Calculated properties

At the r2SCAN+U fit to orders level, FeMo2O4 (I41/amd) (transition: Néel) shows a Curie-Weiss temperature from energy mapping of -898 K.

At the r2SCAN+rVV10 fit to orders level, As3 Mn2 Sb1 Sr2 (Imm2, No. 44) (transition: Néel) shows a Curie-Weiss temperature from energy mapping of -2301 K, a width of the magnon spectrum from mapping the energies of magnetic orders onto a spin model of 162 meV and a magnon velocity v_m by energy-mapping analysis of 49.9 km/s.

According to r2SCAN+U fit to orders, rutile MnF2 (P42/mnm) (transition: Néel) has a Curie-Weiss temperature from energy mapping of -65 K, a width of the magnon spectrum from mapping the energies of magnetic orders onto a spin model of 9 meV and a magnon velocity v_m by energy-mapping analysis of 2.6 km/s. In experiments on MnF2 (P42/mnm), the Curie-Weiss temperature is -97 K (fitted from 200 to 300 K, from the magnetic susceptibility).

At the r2SCAN+rVV10 fit to orders level, MnPtRh2Se6 (R-3) (transition: Néel) shows a Curie-Weiss temperature from energy mapping of -202 K and a width of the magnon spectrum from mapping the energies of magnetic orders onto a spin model of 16 meV.

According to r2SCAN+U fit to orders, alpha-NaFeO₂ (R3̄m, No. 166) (transition: Néel) has a Curie-Weiss temperature from energy mapping of 69 K.

According to r2SCAN fit to orders, Cr4 Mg2 S7 Se1 (R3m, No. 160) (transition: Curie) has a Curie-Weiss temperature from energy mapping of 198 K, a width of the magnon spectrum from mapping the energies of magnetic orders onto a spin model of 56 meV and a spin-wave stiffness D from energy mapping of 28 meV Å².

According to r2SCAN+U fit to orders, Co1 F6 Li1 Mn1 (P4₂nm, No. 102) (transition: Néel) has a Curie-Weiss temperature from energy mapping of -49 K, a width of the magnon spectrum from mapping the energies of magnetic orders onto a spin model of 17 meV and a magnon velocity v_m by energy-mapping analysis of 3.6 km/s.

At the r2SCAN+U fit to orders level, Cl3 Cr1 Rb1 (P3₁21, No. 152) (transition: Curie) shows a Curie-Weiss temperature from energy mapping of 458 K, a width of the magnon spectrum from mapping the energies of magnetic orders onto a spin model of 109 meV and a spin-wave stiffness D from energy mapping of 227 meV Å².